Experimental results

KH8N3 (C2221, Z = 4) by measurement -> volume of the conventional unit cell 448.5 Å³, or 9.34 Å³ per atom
ZrB12 (Fm-3m, Z = 4, powder X-ray diffraction) by measurement -> volume of the conventional unit cell 407.2 Å³, or 7.83 Å³ per atom
C6H15P2ON3 (P-3, 54 atoms per cell, 173 K, diffraction) by measurement -> volume of the conventional unit cell 501.3 Å³, or 9.28 Å³ per atom
BaCl2 (cubic high-temperature, Fm-3m, 12 atoms per cell, above 920 C) by measurement -> volume of the conventional unit cell 439 Å³, or 36.58 Å³ per atom
Nd2CuTe2S2O14 (P-1, Z = 1, 298 K, diffraction) by measurement -> volume of the conventional unit cell 295.9 Å³, or 14.09 Å³ per atom
LaBSiO5 (P31, Z = 3) by measurement -> volume of the conventional unit cell 274.9 Å³, or 11.45 Å³ per atom
ErVO4 (I41/amd, Z = 4, single crystal, single-crystal X-ray diffraction) by measurement -> volume of the conventional unit cell 315.7 Å³, or 13.15 Å³ per atom
Pb3Mg3TeO6(PO4)2 (trigonal, P321, 23 atoms per cell, X-ray diffraction) by measurement -> volume of the conventional unit cell 319.3 Å³, or 13.88 Å³ per atom
NaV3P3O12 (Imma, Z = 4, diffraction) by measurement -> volume of the conventional unit cell 894.5 Å³, or 11.77 Å³ per atom
Sc2W3O12 (Pbcn, 68 atoms per cell, 250 K, diffraction) by measurement -> volume of the conventional unit cell 1236 Å³, or 18.17 Å³ per atom
Ho4NiB14 (P4/mnc, Z = 2, 298 K) by measurement -> volume of the conventional unit cell 387.7 Å³, or 10.20 Å³ per atom
K3FeO4 (Pnma, Z = 4, diffraction) by measurement -> volume of the conventional unit cell 548.8 Å³, or 17.15 Å³ per atom
LiMnNbO4 (P4322, Z = 4, powder, X-ray diffraction) by measurement -> volume of the conventional unit cell 326.4 Å³, or 11.66 Å³ per atom
PtTe2 (trigonal 1T (CdI2 type), P-3m1, Z = 1, single crystal, X-ray diffraction) by measurement -> volume of the conventional unit cell 73.29 Å³, or 24.43 Å³ per atom
FeSi2 (α, P4/mmm, 3 atoms per cell) by measurement -> volume of the conventional unit cell 37.12 Å³, or 12.37 Å³ per atom
TaSiAs (P4/nmm, 6 atoms per cell, diffraction) by measurement -> volume of the conventional unit cell 96.19 Å³, or 16.03 Å³ per atom
CaAlB3O7 (Cmme, Z = 4, diffraction) by measurement -> volume of the conventional unit cell 408.6 Å³, or 8.51 Å³ per atom
HfMn2 (MgZn2 type, P63/mmc, Z = 4, X-ray powder diffraction) by measurement -> volume of the conventional unit cell 177.5 Å³, or 14.79 Å³ per atom
SnIr (P63/mmc, Z = 2, diffraction) by measurement -> volume of the conventional unit cell 76.22 Å³, or 19.05 Å³ per atom
CeSn3 (ordered Cu3Au type, Pm-3m, 4 atoms per cell) by measurement -> volume of the conventional unit cell 105.3 Å³, or 26.32 Å³ per atom
BaZnTe2O7 (Ama2, Z = 4, 296 K, diffraction) by measurement -> volume of the conventional unit cell 621.3 Å³, or 14.12 Å³ per atom
Sr(NO3)2 (Pa-3, Z = 4, 293 K, diffraction) by measurement -> volume of the conventional unit cell 471.1 Å³, or 13.09 Å³ per atom
Tl2Sn2S5 (C2/c, 36 atoms per cell, diffraction) by measurement -> volume of the conventional unit cell 935 Å³, or 25.97 Å³ per atom
NbPS (Immm, Z = 4, diffraction) by measurement -> volume of the conventional unit cell 193 Å³, or 16.08 Å³ per atom